With GGA-PBEsol, we obtain for Si2As2O (Cmc21) an electron effective mass of 0.37 m0.
Calculations on stannite Ag2ZnSnS4 with r2SCAN+rVV10 yield a largest principal effective mass of holes of 0.90 m0, a splitting between the top two valence bands at the VBM of 0.00 eV, a minimum energy separation to the next conduction band for states near the CBM of 2.09 eV, a minimum VB1–VB2 splitting over states near the VBM of 0.00 eV and a heavier-carrier mean m* of 0.86 m0.
Calculations on LiBF4 (#173) with r2SCAN, of the electrons alone, at long wavelengths yield a birefringence of 0.002 and a RI of 1.244.
Calculations on rutile IrO2 with GGA-PBEsol yield a lowest q = 0 optical phonon frequency ν_opt (minus sign if imaginary) of 177.3 cm^-1, a basal-plane ρe-ph at 300 K of 6.947 micro-ohm cm, a c-axis ρe-ph at 300 K of 11.32 micro-ohm cm, a λep of 0.156 and a conduction-electron mean free path at 300 K of 16.30 nm. In the lab, IrO2 (P42/mnm) shows a resistivity of 28 μΩ cm (rutile, single crystal, in the basal plane, 300 K, resistivity) and a resistivity of 49 μΩ cm (rutile, single crystal, along c, 300 K, resistivity).
With RPBE, we obtain for UCoAs2(001) surface (#129) a DFT (RPBE) adsorption energy for H* of 0.12 eV, a CO adsorption energy (RPBE) of -1.32 eV and a ΔE_H* − ΔE_CO* from RPBE of 1.44 eV.
Calculations on InGa3P4 (P-4m2) with LDA yield a V/N of 20.9 Å³/atom.
With WC, we obtain for AlGa2 (#225) a Hill-averaged shear modulus GH of 3.01 GPa, an aggregate Young's modulus Y (VRH) of 8.89 GPa, a C11 of 63.22 GPa, a C12 of 57.79 GPa, a C44 of 3.23 GPa and a VRH Poisson's ratio of 0.475.
With Vashishta (force field), we obtain for 3C-SiC (#216) a V/N of 10.3 Å³/atom. As measured, it has a volume of 10.35 Å³/atom (diffraction).
Calculations on BaSrCd2 (#225) with GGA-PBE yield a V/N of 36.3 Å³/atom.
Calculations on Cs3AgSn4 (#63) (no spin) with r²SCAN yield a mass density of 4.58 g/cm^3 and a cohesive energy of 2.54 eV/atom.
Calculations on PbHgO2 (#166) with r²SCAN yield a static k value of 38.3.
With GGA-PBEsol, we obtain for Sc2BC2 (#139) a phonon-limited resistivity along the most conductive direction at 300 K of 10.92 micro-ohm cm, an electrical resistivity anisotropy ratio (max/min) of 2.38, a resistivity due to phonon scattering at 77 K, calculated with Ziman's formula of 0.83 micro-ohm cm, a relative temperature coefficient of the electron-phonon resistivity, d(ln ρ)/dT, at 300 K of 0.49 % per K, a Drude relaxation time at 300 K of 17.2 fs and a PBEsol plasma energy of 4.00 eV.